Computed values

TM predicts that NbNiSi in I4/mmm has a theoretical bandgap of 0.00 eV.

HSE12 predicts that GaCaNO in Pca2$_1$, no. 29 has a theoretical bandgap of 3.47 eV.

HSE06 predicts that Cu$_4$SrBaSi$_2$ in P$\bar{6}$m2, no. 187 has a theoretical bandgap of 0.00 eV.

HSE06 gives Co$_2$CaSi$_2$ in P4/nmm, no. 129 a theoretical bandgap of 0.00 eV.

r2SCAN+SOC predicts that LuCuSe$_2$ in P3m1, no. 156 (with the lattice vectors of CuGaSe$_2$) has a theoretical bandgap of 0.52 eV.

HSE06 predicts that AgFe2Br8 in C2/m has a theoretical bandgap of 0.76 eV.

r2SCAN predicts that AuCu$_5$ in Cm, no. 8 has a theoretical bandgap of 0.00 eV.

r2SCAN+rVV10 predicts that MoAl$_2$Se$_4$ in P$\bar{1}$, no. 2 (nonmagnetic calculation) has a theoretical bandgap of 1.32 eV.

HSE06 gives MgCdZn4Se6 in Pmm2 a theoretical bandgap of 2.29 eV.

HSE12s predicts that In$_2$Au in I4/mcm, no. 140 has a theoretical bandgap of 0.00 eV. Experiment gives In2Au (Fm-3m) a band gap of 0 eV (a metal, no gap).

HSE06 gives Zn2HfO4 in C2/m a theoretical bandgap of 4.55 eV.

HSE06 predicts that Ru$_2$La$_2$GeSi in P4mm, no. 99 (at 2 gigapascals) has a theoretical bandgap of 0.00 eV.

LAK gives rhombohedral barium bismuthate (applied [1$\bar{1}$00]–[0001] shear of +3.38%) (remark: doubtful: the cells may differ in a second way, such as a distortion that only some of them made, so their differences needn't come from the stated change) a theoretical bandgap of 0.44 eV.

HSE06 gives C$_{10}$H$_{14}$O in Cmc2$_1$, no. 36 a theoretical bandgap of 5.18 eV.

HSE06+D3 gives (CH$_9$N$_6$)(C$_2$H$_3$O$_2$N$_6$) in P$\bar{1}$, no. 2 a theoretical bandgap of 4.71 eV.

r2SCAN gives Al$_2$Au$_8$Ag$_3$ in P2/m, no. 10 a theoretical bandgap of 0.00 eV.

HSE06 predicts that Pt$_2$Ca$_2$Ge in C2/c, no. 15 has a theoretical bandgap of 0.00 eV.

HSE06 predicts that cesium uranyl bromide in C2/m, no. 12 has a theoretical bandgap of 3.36 eV.

DD-r2SCANH+SOC predicts that BiYO$_4$ in P2/c, no. 13 has a theoretical bandgap of 2.64 eV.

HSE06 gives CeCaAs$_2$ in R$\bar{3}$m, no. 166 a theoretical bandgap of 1.06 eV.

r2SCAN gives Cd$_3$ScLuLa in I4/mmm, no. 139 a theoretical bandgap of 0.00 eV.

HSE06 gives C2H3N3OS in P-1 a theoretical bandgap of 4.45 eV.

HISS predicts that K2TeBr4I2 in I4/m has a theoretical bandgap of 2.60 eV.

HSE06 predicts that Zn$_5$CdSe$_4$Te$_2$ in P31m, no. 157 has a theoretical bandgap of 1.87 eV.

HSE06 predicts that Ca3HgO4 in R-3 has a theoretical bandgap of 2.70 eV.

TPSS gives Zn$_2$MgO$_3$ in P3m1, no. 156 a theoretical bandgap of 1.41 eV. In experiments on Zn2MgO3 (alloy, P63mc), the band gap is 3.99 eV (film, optical transmission).

r2SCAN0 gives In6GaP2As5 in R3m a theoretical bandgap of 1.16 eV.

HSE06 predicts that Al$_3$Ga$_2$NP$_4$ in R3m, no. 160 has a theoretical bandgap of 1.08 eV.

r2SCAN gives Ga$_4$Ir$_2$Sr$_3$ in C2/m, no. 12 a theoretical bandgap of 0.00 eV.

r2SCAN+U+rVV10 predicts that Mn5FeO12 in C2/m has a theoretical bandgap of 1.77 eV.

HSE06 gives Am$_2$NpN$_4$ in Pbam, no. 55 a theoretical bandgap of 1.70 eV.

GW (G0W0 from r2SCAN) gives CdAg$_2$SiSe$_3$S in Cm, no. 8 a theoretical bandgap of 1.66 eV.